Crystal, Space group, Functional, Remark, Formation energy [eV per atom], expt.
triclinic Co3Cr3Sb2O16, P1, r2SCAN+U, -, -1.50, -
Sr3GaN3, P63/m, r2SCAN, -, -0.81, -
hexagonal Cs2MnH6, P6_3mc, r2SCAN, -, -0.21, -
SrScS2F, P4/mmm, r2SCAN, -, -2.83, -
orthorhombic KFeO2, Pbca, HSEsol, -, -1.81, "formation enthalpy = -1.79 eV/atom (298 K, thermochemical tables)"
tetragonal Ti5Te4, I4/m, r2SCAN+rVV10, -, -0.80, -
Rb2Pu2O7, Imma, r2SCAN, -, -2.59, -
orthorhombic Ga5AlP5Sb, Pmm2, LDA, -, -0.36, -
cubic Nb3W5, Im-3m, r2SCAN, -, -0.05, -
gamma-CuBr, F-43m, HSE06+D3, -, -0.39, formation enthalpy = -104.6 kJ/mol (298 K)
tetragonal CrNi14Ga, P4/mmm, r2SCAN, -, -0.05, -
Mg8PdIn2, I4/mmm, r2SCAN, -, -0.23, -
perovskite TbScO3, -, PBEsol, -, -3.64, -
Cd5S2SeTe2, I4mm, PBEsol, -, -0.36, -
tetragonal Ir5Sn7, P-4n2, r2SCAN, -, -0.13, -
rhombohedral In2GaCrO6, R3, r2SCAN+U, -, -2.06, -
tetragonal SnPtS4, I4_1md, HSE06, doubtful: it includes the strain energy of another functional's geometry, -0.12, -
epsilon-In2S3, -, HSEsol, -, -0.68, In2S3 (SOL-A): formation enthalpy = -85 kcal/mol (298 K)
trigonal Sc3As2S, P-3m1, PBEsol, -, -1.64, -
rhombohedral Na4BiSc3S8, R-3m, r2SCAN, -, -1.72, -
inverse Heusler Mn2CoGe, F-43m, vdW-DF-cx, doubtful: it includes the strain energy of another functional's geometry, -0.13, -
Ca3CuRhO6, C2/c, r2SCAN, -, -2.17, -
cubic CsVN2, Fd-3m, PET-OMat-S (machine-learned potential), -, -0.80, -
CsRb2At3, P-3m1, rSCAN, -, -1.73, -